Computed values

trigonal ytterbium oxyselenide in P3̄m1 | DFT (r2SCAN) | average volume of ytterbium atoms by Bader partitioning 13.2 Å³ | average volume of oxygen atoms by Bader partitioning 13.8 Å³ | average volume of selenium atoms by Bader partitioning 29.0 Å³
tetragonal beryllium iodide in I4₁/acd, 300 K | r²SCAN+rVV10 | third-order force as a percentage of the second-order force for classical thermal displacements 19 | four-phonon scattering as a percentage of all scattering of heat-carrying phonons 9 | coherence contribution to lattice thermal conductivity in percent 20
trigonal CaBa₂Te₃ in P3̄m1 | r²SCAN+rVV10 | hull distance 24 meV/atom | crystal binding energy relative to isolated atoms 4.39 eV per atom | ρ 4.92 g/cm^3 | formation energy E_f calculated with spin–orbit coupling (SOC) -2.020 eV per atom
cubic WTaK₂O₆ in Fm3̄m | r²SCAN+U | magnetic moment on the oxygen atom 0.00 Bohr magnetons
hexagonal Sn₃PdIr₂Sc₃ in P6̄2m | PBEsol+SOC | ρa(300 K) 120 μΩ·cm | electrical resistivity along the c axis at 300 K 24 μΩ·cm
Y16Mg3Ir4Al in R3m | DFT (r2SCAN) | magnetization 0.035 T | electron spin polarisation at εF 4 %
cubic Ga₃Ni₂₀B₆ in Fm3̄m, dilute point defect O_B | DFT (r2SCAN) | enthalpy of solution at saturation 4.12 eV | volume change of the host lattice 2.1 Å³ per solute atom
Ba2CuZn3Sn4 in P-4m2 | DFT (r2SCAN) | computed energy band gap 0.00 eV
rhombohedral In₃Pd₃Mg in R3̄m | DFT (r2SCAN) | electronic density of states at the Fermi level N(EF) 0.39 per eV per atom
tetragonal ordered Hg₀.₂Cd₀.₈O in I4/m | DFT (r2SCAN) | electron occupation of the 5d subshell per mercury atom 9.9 | occupied Hg 5d band center relative to the Fermi level -5.52 eV | electron occupation of the 4d subshell per cadmium atom 9.9 | occupied Cd 4d band center relative to the Fermi level -7.02 eV | electron occupation of the 2p subshell per oxygen atom 5.3 | occupied O 2p band center relative to the Fermi level -2.43 eV
Cu6AgIn in P-6m2 | DFT (r2SCAN) | second-order elastic constant C11 178 GPa | second-order elastic constant C12 121 GPa | second-order elastic constant C13 91.8 GPa | second-order elastic constant C33 231 GPa | second-order elastic constant C44 36.0 GPa
NaOsH2Br8 in C2/m | r²SCAN+rVV10 | abs(CQ) for H 0.110 MHz | highest H NQR frequency 0.084 MHz
orthorhombic Zn₆PdTi₅ in Immm | DFT (r2SCAN) | product of resistivity and electron mean free path along the least favourable axis 38.2 ×10⁻¹⁶ Ω m² | degree of spin polarization of the current -10 %
TaMoSi2C4 in P3m1, P3m1 order with 30% unlike pairs | DFT (PBEsol) | ΔEf 0.19 eV per atom
C12H22Br2 in C2/c | r²SCAN+SOC | r²SCAN bandgap including SOC 2.80 eV
tetragonal AlTaPd₂ in P4/mmm | DFT (r2SCAN) | Fermi-level density of states g(EF) in the presence of SOC 0.55 per eV per atom
rhombohedral ScLa₃Sr₃Te₈ in R3̄m | r²SCAN+rVV10 | product of resistivity and electron mean free path along the least favourable axis 41.0 ×10⁻¹⁶ Ω m²
tetragonal Pa₂CoBiO₈ in I4̄ | r²SCAN+U | abs(CQ) for Co 178 MHz | highest Co NQR frequency 38.1 MHz
MgZrO3 in R3c | DFT (r2SCAN) | rigidity modulus 89 GPa | Young's modulus of elasticity 226 GPa
rhombohedral InPd₃Sr₂(112̄3) in R3̄m | DFT (r2SCAN) | γ_surf 0.82 J m⁻²
orthorhombic Eu₂Ge in Pnma | hybrid DFT (HSE06) | computed energy band gap 0.00 eV
monoclinic C₉H₇BrN₂O₄ in P2₁ | r²SCAN+rVV10 | volume per atom 10.6 A^3/atom; vs experiment: volume = 11.39 Å³/atom (296 K, diffraction)
PbZn3SSe3 in P3m1 | DFT-LDA (remark: doubtful: it includes the strain energy of another functional's geometry) | ΔEf -0.53 eV per atom
MgTiRuIr in F-43m | DFT-LDA | B0 215 GPa
Pm-3m FeNi3(100) on P4132 Nb3Al2C(100) | r²SCAN+rVV10 | work of separation W_sep 4.46 J m⁻² | minimum distance across the interface d_min 1.93 Å | junction contact potential 0.63 eV
O1-NiO2 in P-3m1, +3.6% shear strain between [1-100] and [0001] | DFT-LDA (remark: doubtful: it relaxed to a cell whose proportions differ from the given one's by over 8%; without LO-TO splitting) | highest phonon wavenumber at q = 0 (without LO–TO splitting) 659 cm^-1
monoclinic MnYTeO₆ in C2/c, 600 K | r²SCAN+U | 50% thermal conductivity accumulation frequency 75 cm^-1 | 90% thermal conductivity accumulation frequency 204 cm^-1
BaRu4Sb12 in Im-3 | DFT (r2SCAN) | mean vibrational wavenumber of the Ba sublattice 84 cm^-1 | mean vibrational wavenumber of the Ru sublattice 175 cm^-1 | mean vibrational wavenumber of the Sb sublattice 130 cm^-1
Cd2Zn3SSe4 in R3m, -1.5% biaxial strain in the (11-20) plane | Stillinger-Weber (force field) | softest optical mode frequency at q = 0 (negative if unstable) 40.96 cm^-1
monazite-type bismuth phosphate, 300 K | DFT (r2SCAN) | third-order force as a percentage of the second-order force for classical thermal displacements 13 | four-phonon scattering as a percentage of all scattering of heat-carrying phonons 15 | coherence contribution to lattice thermal conductivity in percent 29
orthorhombic BiAu₂Rb₄P in Amm2 | r²SCAN+rVV10 | electron band mass 0.47 m_0
monoclinic Zn₈Ag₂Cu in C2/m | DFT (r2SCAN) | principal component of the electric field gradient at the copper site -0.62 ×10²¹ V/m² | copper electric field gradient (EFG) asymmetry parameter 0.37 | abs(CQ) for Cu 3.27 MHz | highest Cu NQR frequency 1.67 MHz | principal component of the electric field gradient at the silver site -1.29 ×10²¹ V/m² | silver electric field gradient (EFG) asymmetry parameter 0.95